compound, symmetry, theory, mean linear thermal expansivity at 300 K [ppm/K], Grüneisen parameter at 300 K, C_p at 300 K [J/(mol K)], entropy S at T = 298.15 K [J/(mol K)], observed
cubic Ba₂GaTaO₆, Fm-3m, r2SCAN, 8.599, 1.742, 205.4, 221.0, -
cubic InN, F-43m, r2SCAN, 3.765, 0.764, 39.02, 44.96, "InN (P63mc): standard entropy = 10.4 cal/(mol K) (298.15 K); InN (wurtzite, P63mc): linear thermal expansion coefficient = 3.8 10⁻⁶/K (298 K), heat capacity = 41.8 J/(mol K) (300 K)"
NaCl-type SrSe, -, PET-OMAD-S (machine-learned potential), 18.06, 1.673, 49.86, 82.16, -
B2 YAu, -, PBEsol, 13.65, 2.125, 51.14, 101.42, -
chalcopyrite CuTlSe₂, -, PBEsol, 7.073, 0.764, 96.72, 171.48, "standard entropy = 176.1 J/(mol K) (298 K, EMF with Cu4RbCl3I2 solid electrolyte)"
HP3-SiS₂, -, r2SCAN, 9.049, 0.514, 61.05, 68.43, "SiS2 (Ibam): heat capacity = 77.5 J/(mol K) (298 K), standard entropy = 80 J/(mol K)"
orthorhombic InP, Cmc2₁, r2SCAN, 4.190, 0.588, 45.24, 63.72, "InP (F-43m): linear thermal expansion coefficient = 4.6 10⁻⁶/K (300 K), Grüneisen parameter = 0.6 (high-temperature value, thermal expansion), standard entropy = 59.8 J/(mol K) (298.15 K, evaluated compilation); InP (cubic, F-43m): heat capacity = 45.44 J/(mol K)"
rock-salt KBr, -, r2SCAN, 35.27, 1.507, 51.34, 94.84, "linear thermal expansion coefficient = 43 10⁻⁶/K (293 to 333 K), Grüneisen parameter = 1.46 (NaCl structure, 298 K, thermal expansion data), heat capacity = 52.3 J/(mol K) (298 K), standard entropy = 95.94 J/(mol K) (single crystal, 298.15 K, adiabatic calorimetry)"